Simulation summary

Au4 Co1 Zr5 (P4/mmm)
functional: SevenNet-l3i5 (machine-learned potential)
mean atomic volume: 19.4 Å3/atom

CO$_{2}$-III (Cmce), at 2 GPa
functional: rVV10
mean atomic volume: 12.3 Å3/atom
experiment: CO2 (Pa-3) at ambient pressure: volume 14.82 Å³/atom (150 K, diffraction)

Ba1 K2 O7 Pu2 (I4/mmm)
functional: r2SCAN
mean atomic volume: 17.2 Å3/atom

Os2Si3 (Pbcn)
functional: rev-vdW-DF2
mean atomic volume: 14.2 Å3/atom
experiment: volume 13.74 Å³/atom (diffraction)

W3Pd2 (I4/mmm)
functional: PBEsol
mean atomic volume: 15.1 Å3/atom

Ca1 Ir2 P2 (P3$_{2}$21)
functional: r2SCAN
mean atomic volume: 17.8 Å3/atom
experiment: volume 17.74 Å³/atom (diffraction)

Al1 In2 Te3 (C2/m)
functional: HSE06+D3
mean atomic volume: 34.5 Å3/atom

Al2 O14 P4 Sr1 (P$\bar{1}$)
functional: r2SCAN
mean atomic volume: 11.4 Å3/atom

PbHf3O8 (P2)
functional: r2SCAN
mean atomic volume: 12.6 Å3/atom

Cd1 Mg1 O7 Zn5 (R3m)
functional: r2SCAN
mean atomic volume: 12.4 Å3/atom

Ba2 Hf1 S2 Te2 (I4/mmm)
functional: PBEsol
mean atomic volume: 30.1 Å3/atom

In2 Mg1 Se2 Te2 (C2)
functional: HSE06
mean atomic volume: 32.7 Å3/atom

Mg1 Pd7 Se2 (I4/mmm)
functional: r2SCAN
mean atomic volume: 16.6 Å3/atom

Cs2 Gd1 I6 K1 (Fm$\bar{3}$m)
functional: r2SCAN+rVV10
mean atomic volume: 49.5 Å3/atom

Mg1 N2 Zr1 (R$\bar{3}$m)
functional: HSE06
mean atomic volume: 11.4 Å3/atom

Ga3 Nb12 Pd1 (Pmmm)
functional: r2SCAN
mean atomic volume: 17.2 Å3/atom